TiOS in P213 by GGA-PBEsol -> hole mass (harmonic mean over directions) 0.639 m_e, shear modulus (Hill average) 61.40 GPa, Young's modulus (Hill average) 162.6 GPa, elastic constant C11 242.8 GPa, elastic constant C12 109.7 GPa
Na3Ge3AsP2 in P3m1 by r²SCAN -> hole mass in the heaviest direction 2.82 mₑ, holes' distance to the next band at their edge 1.07 eV, complexity factor of the holes 21.4
Cu2CdTiTe4 in P-42m by r2SCAN+rVV10 -> density 5.81 g/cm³, energy above competing phases 22 meV/atom, cohesive energy 3.54 eV/atom
Si5Te8I2Br2 in P1 by r2SCAN+D4 -> density 4.17 g/cm³
ScGeBi3Te7 in P3m1, neutral Te vacancy (site 7 of 7), 36-atom cell, from the pure elements by rev-vdW-DF2 (remark: doubtful) -> formation energy 3.24 eV
ScYN2 in R3m by GW (G0W0@PBE) -> theoretical band gap 3.04 eV
TiRhCoAl in P4mm by GGA-PBEsol -> theoretical band gap 0.00 eV
CaLu4Au5 in Cmcm by r²SCAN -> volume 22.8 Å³ per atom
InGaAlN3 in P3m1, biaxially strained by -2.4% in the (0001) plane by LAK -> volume 12.3 Å³ per atom
Sc3InO in Pm-3m by DFT-LDA -> formation energy -1.74 eV per atom
CsAu2TaS4 in P2 by r²SCAN -> density 5.57 g/cm³, cohesive energy 4.24 eV/atom
WS2 containing 10^18.7 Nb atoms/cm³, grown at 900 °C and anion richness 0.65 (0 = anion-poor, 1 = anion-rich) by HSE06 defect energies in mass action -> log10 of the holes per cm³ 17.58
Ga3PAsSb in P3m1 by PET-OMat-S (machine-learned potential) -> volume 24.8 Å³ per atom
Hg2Be2V2F13 in P-1 by r2SCAN+U -> formation energy -2.82 eV per atom
Heusler Ni2ZrAl by GGA-PBE -> theoretical band gap 0.00 eV [experiment: band gap 0 eV (Heusler, a metal, no gap)]
L10 CoNi in P4/mmm by r²SCAN -> density 9.19 g/cm³, energy above competing phases 3 meV/atom, cohesive energy 4.70 eV/atom, states at Fermi level 0.62 per eV per atom
LiZnP in F-43m, at p = 6 GPa by PET-OMAD-S (machine-learned potential) -> volume 14.1 Å³ per atom [experiment: LiZnP (F-43m) at ambient pressure: volume 16.08 Å³/atom (diffraction)]
B2AsS in P-3m1 by r2SCAN+rVV10 -> density-of-states mass of the electrons 3.30 mₑ, electron mass in the lightest direction 0.31 mₑ, electron mass in the heaviest direction 2.06 mₑ, electrons' distance to the next band at their edge 0.21 eV, density-of-states mass of the holes 2.28 mₑ, hole mass in the lightest direction 0.47 mₑ
Ba2LuNbO6 in I4/m, ion: Mn4+ by r2SCAN+U, scaled to measurement -> energy of Mn⁴⁺'s ²E line from r2SCAN+U 1.82 eV
TlScO2 in Pmn21 by r²SCAN -> formation energy -2.63 eV per atom
Hg3Te2At2 in I213 by HSE -> theoretical least direct gap 2.12 eV
Cs2Co2PtSe4 in Fmmm by r2SCAN+rVV10 -> largest atomic moment 1.22 μB, magnetisation 0.00 T, lead of parallel spins over the best other order -35 meV per magnetic atom
TaSbS2 in P-6m2 by HSEsol -> theoretical band gap 0.00 eV
Nb2Fe3Si in P63/mmc by r²SCAN -> volume 13.4 Å³ per atom
PdGaAl in Pnma by r2SCAN, for the best-conducting or the mean polarisation -> energy of the lowest plasmon for the best-conducting or the mean polarisation 16.47 eV
InTiAlP3 in P3m1 by PET-OMat-S (machine-learned potential) -> volume 23.0 Å³ per atom
Na2LiPb in P4/nmm by r²SCAN -> density 4.33 g/cm³, energy above competing phases 20 meV/atom, cohesive energy 1.90 eV/atom, states at Fermi level 0.44 per eV per atom
Sc3PbC in Pm-3m by GGA-PBEsol -> density 6.43 g/cm³, states at Fermi level 0.50 per eV per atom
hcp Mg by r²SCAN -> resistivity at 300 K 4.2 μΩ cm [experiment: resistivity 4.45 μΩ cm (hcp, polycrystal, 293 K)]
BaZnAsH in P4/nmm by HSE -> theoretical least direct gap 0.94 eV
cubic perovskite CsCdF3 by MS2 -> volume 18.1 Å³ per atom
tetragonal YC2, -3% [001] uniaxial strain, lateral dimensions fixed by r²SCAN -> lowest optical phonon at the zone centre (negative if imaginary) 319.2 cm⁻¹